First-principles data

Ca3LuTi4O12 (No. 6); r²SCAN+U; heat of formation -3.48 eV/atom
Ni2AsSe2 (No. 194); r²SCAN+rVV10; Re εr at 633 nm wavelength 2.2; ε″(633 nm) 27
SrPd2(100) (Fd-3m)/Si(100) (Fd-3m); r²SCAN+rVV10 (remark: this method failed a lab check: work of separation); work of separation 2.75 J/m2
BaMgSiO4 (barium magnesium orthosilicate) (No. 173), hole carriers; HSE06 + SOC (remark: The holes are so heavy that they may hop rather than move in bands, which the calculation assumes); thermopower S with 1e+18 carriers/cm³ at 600 K 838 μV/K; thermopower S with 1e+19 carriers/cm³ at 600 K 640 μV/K; thermopower S with 1e+20 carriers/cm³ at 600 K 442 μV/K; thermopower S with 1e+21 carriers/cm³ at 600 K 245 μV/K
CsLiFe2I8 (No. 147); r²SCAN+U+rVV10; mean-field ordering temperature 30 K; paramagnetic Curie temperature θp -91 K
MnNi5Al4 (No. 123); PBEsol; mean atomic volume 11.8 A^3/atom
FeCo2Ga (Fm-3m), at 4.5 GPa; r2SCAN; magnetic moment per atom 1.28 μB per atom [experimental value: FeCo2Ga (Fm-3m) at ambient pressure: saturation moment per atom = 1.26 μB]
Ti2MnCoPt2Ga2 (No. 115); r2SCAN; maximum ρλ over the transport axes 18.0 ×10⁻¹⁶ Ω m²; degree of spin polarization of the current 10 %
pseudowollastonite-type SrGeO3 (C2/c), gap: G0W0, wavelength: 193, period: 100, width: 30, height: 150; Meep, on r²SCAN with the gap of G0W0@r²SCAN; WGP extinction ratio at 193 nm 0.0 dB; wire-grid polarizer transmittance at 193 nm 96 %
Zn2In2GaGe (No. 2), P-1 ordering, 33% unlike pairs; r2SCAN; mean atomic volume 19.9 A^3/atom
Sb35Te30Se35 glass; r²SCAN+rVV10 (remark: a learned potential made the glass); harmonic lattice specific heat CV at 100 K 0.186 J/g·K; harmonic lattice specific heat CV at 150 K 0.207 J/g·K; harmonic lattice specific heat CV at 200 K 0.216 J/g·K; harmonic lattice specific heat CV at 250 K 0.221 J/g·K; harmonic lattice specific heat CV at 300 K 0.224 J/g·K; harmonic lattice specific heat CV at 400 K 0.226 J/g·K
PtSnO4 (I41md); r²SCAN + SOC (remark: The undoped crystal's own electrons and holes change the coefficient by 10 μV/K or more up to 10¹⁸ per cm³ at 900 K, and the second set's often at heavier doping and lower temperature too. Those values hang on the gap, and on giving electrons and holes the same relaxation time. r2SCAN usually makes a gap too narrow. HSE06 gives these bands a gap of 2.63 eV); undoped Seebeck coefficient at 900 K in the density-of-states scattering model -706 μV/K
Ba2TiPoO6 (Fm-3m); r2SCAN; mean Bader atomic volume of barium 22.6 Å3; mean Bader atomic volume of titanium 6.9 Å3; mean Bader atomic volume of polonium 14.5 Å3; mean Bader atomic volume of oxygen 13.5 Å3
Tm2O2(CN2) (No. 164), for T = 600 K; r2SCAN; cubic anharmonicity of the forces at classical thermal amplitudes as a percentage of the harmonic term 22; four-phonon percentage of the total scattering rate of heat-carrying phonons 17; percentage of lattice thermal conductivity from wave-like tunnelling 10
MgCr2Te4 (Fd-3m); r²SCAN+rVV10; average electron effective mass 0.61 m₀
MgCdZn4Se6 (Pmm2); PET-OMat-S+D3(BJ) (machine-learned potential); frequency of the lowest Γ-point optical mode (negative values denote imaginary frequencies) 34.60 cm⁻¹; direction-averaged lattice contribution to the thermal conductivity at 300 K 6.559 W/m·K; isotopically pure lattice thermal conductivity κ_pure at 300 K, averaged over x, y and z 6.772 W/m·K